- MnGeN2 in Pna21: r²SCAN+rVV10 largest local magnetic moment (spin contribution) 4.043 Bohr magnetons [measured: ordered moment = 3.5 μB (for Mn, 298 K)]
- MoPO₅ in C2/c, #15, at 4 gigapascals: HSE06 largest local magnetic moment (spin contribution) 0.875 Bohr magnetons
- La₂Mn₂O₃Te₂ in I4/mmm, #139, ε_biax = -1.6% in the (100) plane: r2SCAN (remark: doubtful: the result may have an error that comes from the set-up or the analysis) largest local magnetic moment (spin contribution) 4.123 Bohr magnetons
- ScTi2FeO6 in R3: HSE06 (remark: doubtful) largest local magnetic moment (spin contribution) 3.677 Bohr magnetons
- Cs4IrS4 in C2/m: PBEsol (remark: not the ground state) largest local magnetic moment (spin contribution) 1.225 Bohr magnetons
- NiCN2 in R-3m: PBEsol+SOC largest local magnetic moment (spin contribution) 1.232 Bohr magnetons, largest orbital moment magnitude on any atom 0.126 Bohr magnetons
- KFeI₄ in P4̄, #81: TASK largest local magnetic moment (spin contribution) 3.844 Bohr magnetons
- chromium diboride in Cmmm, #65, uudd state: r2SCAN largest local magnetic moment (spin contribution) 1.984 Bohr magnetons [measured: CrB2 (hexagonal C32 (AlB2-type), P6/mmm): ordered moment = 0.5 μB (single crystal, for Cr, neutron scattering)]
- Eu₂PBr (112̄0) surface in R3̄m, #166, 6.3 Å thick: HSE06 largest local magnetic moment (spin contribution) 6.936 Bohr magnetons
- Rb₄NiO₄ (010) surface in C2/m, #12, 12.7 Å thick: HSE06 largest local magnetic moment (spin contribution) 1.096 Bohr magnetons
- Sr2CuP2O8 in C2/m, (001) surface, 6.3 Å film: PBEsol (remark: not the ground state) largest local magnetic moment (spin contribution) 0.613 Bohr magnetons
- ZrMn₂O₆ in P3̄1m, #162, at 5 gigapascals: r²SCAN+rVV10 (remark: not the ground state) largest local magnetic moment (spin contribution) 2.584 Bohr magnetons